Calculated properties

formula  space group  system  theory  remark  result  expt.
monoclinic Am5O12V2  C2/m  -  HSE06  -  maximum absolute local magnetic moment on Am (atomic-sphere integration) 5.38 μB; maximum absolute local magnetic moment on V (atomic-sphere integration) 0.80 μB  -
trigonal Cu8MgSn3  P3m1  -  r2SCAN  -  real part ε1 of the complex permittivity for 633 nm light -23; imaginary part of the dielectric constant at a wavelength of 633 nm 26  -
Ge5SiC4  R3m  -  r²SCAN+rVV10  -  formation enthalpy 0.59 eV/atom  -
Cu2Al3  P-3m1  -  r2SCAN  -  mean atomic volume 14.5 Å3/atom  -
cubic FeOZr3  Pm-3m  -  PBEsol  not the ground state  lowest zone-centre optic mode frequency (negative when imaginary) 105.5 1/cm  -
hexagonal Co2NiPd(11-20) surface  P-6m2  3.8 Å thin film  r2SCAN  -  net magnetization 1.35 μB/atom  -
Pt5Ag3  Amm2  -  r2SCAN  -  DOS(EF) (with SOC) 0.78 per eV per atom  -
tetragonal CuIn2PSe2  I-4m2  conduction electrons  r²SCAN + SOC  The undoped crystal's own electrons and holes change the coefficient by 10 μV/K or more up to 10¹⁸ per cm³ at 600 K and up to 10¹⁹ at 900 K, and the second set's often at heavier doping and lower temperature too. Those values hang on the gap, and on giving electrons and holes the same relaxation time. r2SCAN usually makes a gap too narrow  S (300 K, doping 1e+19 cm⁻³) -49 μV K⁻¹  -
trigonal Ga2Ir2ScSr  P-3m1  -  HSEsol  -  B0 90 GPa  -
monoclinic CuPdSn2  P21/m  -  r2SCAN  -  palladium 4d occupation number per atom 9.3; occupied Pd 4d band center relative to the Fermi level -3.63 eV; copper 3d occupation number per atom 9.7; occupied Cu 3d band center relative to the Fermi level -3.20 eV; tin 5s occupation number per atom 1.6; occupied Sn 5s band center relative to the Fermi level -7.08 eV  -
cubic BiPtY  F-43m  -  r²SCAN+rVV10  -  density of states at the Fermi level 0.010 per eV per atom  -
a-Se66Si34  -  -  r2SCAN  a learned potential made the glass  static dielectric constant 5.741  -
post-perovskite Al2O3  -  -  r2SCAN  -  net magnetization 0.00 μB/atom  -
orthorhombic Li2P2Si(100) surface  Fdd2  -  r2SCAN  -  surface formation energy 0.71 J m⁻²  -
perovskite LaN3W  -  -  r2SCAN  -  max. longitudinal piezo coefficient e 7.50 C m⁻²; effective d33 along the optimum direction 169 pC/N; maximum shear piezoelectric coefficient d 343 pC/N; magnitude of the hydrostatic piezoelectric strain constant 17.3 pC/N; maximum longitudinal piezoelectric voltage coefficient 85.1 mV m/N; largest squared thickness coupling factor 32.6 %  -
BaSO4  Pnma  -  r2SCAN  -  mean Ba Bader volume 23.4 Å³; mean S Bader volume 3.4 Å³; mean O Bader volume 15.1 Å³  -
Hf2ZrCr3N6  P-62m  -  HSE06  -  calculated bandgap 0.00 eV  -
rhombohedral CaO6Y2Zr  R3  Y antisite on the Ca site, under the most favorable growth conditions for the defect  r²SCAN with HSE06 band edges  -  defect formation energy ΔHD,q (q = +1, EF = EV) -4.54 eV; defect formation energy ΔHD,q (q = 0, EF = EV) 0.80 eV; defect formation energy ΔHD,q (q = -2, EF = EV) 12.94 eV; defect formation energy ΔHD,q (q = -3, EF = EV) 19.25 eV  -
tetragonal Ni6SbSi  P4/mmm  -  HSE06  -  calculated bandgap 0.00 eV  -
orthorhombic Al2F2GeO4  Pnma  hole-type charge carriers  r²SCAN + SOC  -  S (900 K, doping 1e+18 cm⁻³) 768 μV K⁻¹; S (900 K, doping 1e+19 cm⁻³) 569 μV K⁻¹; S (900 K, doping 1e+20 cm⁻³) 372 μV K⁻¹; S (900 K, doping 1e+21 cm⁻³) 182 μV K⁻¹  -
defect chalcopyrite Al2Te4Zn  -  for T = 600 K  r²SCAN+rVV10  -  cutoff frequency for 50% of the phonon heat transport 35 1/cm; cutoff frequency for 90% of the phonon heat transport 75 1/cm  -
211 MAX phase AlCV2  -  -  rev-vdW-DF2  -  polycrystalline shear modulus G 135 GPa; effective isotropic Young modulus Y 322 GPa; Poisson's ratio of a randomly oriented polycrystal 0.197; single-crystal elastic constant C11 343 GPa; single-crystal elastic constant C12 75.4 GPa; single-crystal elastic constant C13 108 GPa  shear modulus = 116 GPa, Young's modulus = 277 GPa (polycrystal, ultrasonic speeds of sound), Poisson's ratio = 0.2 (211 MAX phase)
tetragonal PbTiO3  P4mm  -  HSE06, of the electrons alone, at long wavelengths  -  birefringence 0.007; refractive index 2.288  refractive index = 2.668 (ceramic, at 633 nm, 300 K, ellipsometry)
rhombohedral AuC4N4Rb3  R3c  -  PET-OMat-S (machine-learned potential)  -  lowest zone-centre optic mode frequency (negative when imaginary) 21.72 1/cm  -
triclinic BaFSbSe2  P-1  -  r²SCAN+rVV10 shifted to the HSE06 gap  -  refractive index (589 nm, 17° from c) 2.68; refractive index n along [010] at λ = 589 nm 2.95; refractive index at 589 nm in a direction 12° from the a axis 3.30  -
tetragonal ordered Zr0.75Ti0.25O2  I-42m  neutral vacant O site, 8i site at (0.22, 0.22, 0.41), O-rich conditions  r2SCAN  -  formation energy of the unrelaxed defect 6.19 eV; total magnetic moment change ΔM 0.0 μB  -
orthorhombic GeO6Ti2  Pbcn  -  HSE06  -  calculated bandgap 4.03 eV  -
Hf4As3P  P-3m1  -  r2SCAN  -  P-site Vzz 0.75 ×10²¹ V/m²; EFG asymmetry (P) 0.00  -
monoclinic NbO4Ti  P21/c  -  r²SCAN+U  -  ⟨μ_spin(Ti)⟩ including induced moments 1 μB  -
rhombohedral B2V  R-3m  under uniaxial strain of -1.6% in the [0001] direction  r2SCAN  -  mean transverse strain ε_trans 0.262 %  -
monoclinic CsF2O2  C2/m  -  PBEsol  doubtful: the average over energy may be far from the value at the Fermi level itself, and can even change the other way  electronic density of states near the Fermi level (within about 0.2 eV) 1.077 states/eV per atom  -
hexagonal AuBaSi  P63/mmc  -  HSE06  without LO-TO splitting  ω_max(Γ) 257 1/cm  -